Simulation summary

When Pd (Fm-3m) is measured, the volume is 14.75 Å³/atom (diffraction). At the GFN1-xTB (tight binding) level, Pd (space group Fm-3m) shows a volume of 15.8 Å³/atom.

According to hybrid DFT (HSE06), NaLaPdO3 (space group No. 12) has a volume of 14.3 Å³/atom.